DFT results

Ti2VSn [P4/mmm]; r2SCAN meta-GGA; elastic stiffness C11 150 GPa; elastic stiffness C12 82.9 GPa; elastic stiffness C13 86.1 GPa; elastic stiffness C33 218 GPa; elastic stiffness C44 77.1 GPa; elastic stiffness C66 79.9 GPa
In2 Mn1 Pd8 [C2/m]; r2SCAN meta-GGA; enthalpy of formation -0.43 eV atom⁻¹
Gd3 In5 O12 [Ia-3d]; r2SCAN meta-GGA; N_v at 300 K 2.5e+20 per cm³; energy separation to the next valence band of the same spin 0.00 eV; E_VBM − E_VBM(opposite spin) 0.11 eV
Al2 Cl8 In1 [C2/m]; r2SCAN+rVV10; NN Al–Cl separation 2.10 Å; NN In–Cl separation 2.76 Å
B2 Ba1 Ge1 O6 [R-3], temperature: 600 K; r2SCAN meta-GGA; intragrain lattice thermal conductivity along a for a grain size of 100 nm 3.3 W m-1 K-1; lattice contribution to the thermal conductivity along b within one grain of size 100 nm 3.3 W m-1 K-1; lattice contribution to the thermal conductivity along c within one grain of size 100 nm 1.2 W m-1 K-1
Nb1 O4 V1 [P2_1/c]; r2SCAN+U; antiferromagnetic transition temperature 87 K; molecular-field ordering temperature 128 K; T_CW 92 K; magnon energy bandwidth 62 meV; maximum magnon propagation speed 5.0 km s⁻¹; spin-wave velocity along the slowest direction 3.5 km s⁻¹
La1 Ni1 Si3 [I4mm]; r2SCAN meta-GGA; Ni quadrupolar coupling constant C_Q (absolute value) 2.62 MHz; highest ν_NQR(Ni) 1.31 MHz
double perovskite Ba2YSbO6 [Fm-3m], Y antisite on the Sb site (YSb); r2SCAN with HSE06 band edges; N_unpaired (q = 0) 0.00; N_unpaired (q = -1) 1; N_unpaired (q = -2) 0.00
O11 Pb1 Ta4 [R32]; r2SCAN meta-GGA; average on-site IFC (Pb) 84 N/m; average on-site IFC (Ta) 471 N/m; average on-site IFC (O) 234 N/m
NaPO3NH3 [P63], F on O's site; r2SCAN with HSE06 band edges; (+/-) CTL above the VBM 4.63 eV; (+/-) CTL below the CBM 2.44 eV
O12 Sr3 Ta4 [Im-3m], pH: 7; a Pourbaix diagram (r2SCAN, with tabulated energies of ions and oxides); thermodynamic driving force for aqueous decomposition at pH 7 and a potential of 1.23 V 0.31 eV atom⁻¹; dissolved plus gaseous atom fraction on an O- and H-free basis (pH = 7, E = 1.23 V) 29 %; Pilling–Bedworth ratio for the O-containing solids formed at pH 7 and 1.23 V 0.8
C4H14MgN2O10P2 [P2_1]; HSE06 hybrid DFT; theoretical band gap 5.71 eV
Cd5 Pb1 S2 Se4 [Cm], neutral S vacancy (VS) (3-fold site), 36-atom cell, chemical potentials of the pure elements; DFT (PBEsol); E_f 2.24 eV
Rh1 Sn2 [I4/mcm], (001)-plane biaxial strain: +1%; r2SCAN meta-GGA; volume per atom 20.0 Å³ per atom [experimental value: unstrained Rh1 Sn2 (I4/mcm): volume = 19.37 Å³/atom (diffraction)]
Cl1 In1 S4 Sb2 [C2/m], holes in the valence band; HSE06+SOC; S at carrier concentration 1e+18 cm⁻³ and T = 600 K 685 μV K⁻¹; S at carrier concentration 1e+19 cm⁻³ and T = 600 K 487 μV K⁻¹; S at carrier concentration 1e+20 cm⁻³ and T = 600 K 294 μV K⁻¹; S at carrier concentration 1e+21 cm⁻³ and T = 600 K 134 μV K⁻¹
Br8 Ge2 Pu1 Rb1 [P-1]; r2SCAN+rVV10; magnitude of the spin contribution to the plutonium magnetic moment in the presence of SOC 4.63 μ_B; total spin mag. moment incl. SO coupling 4.86 μB per formula unit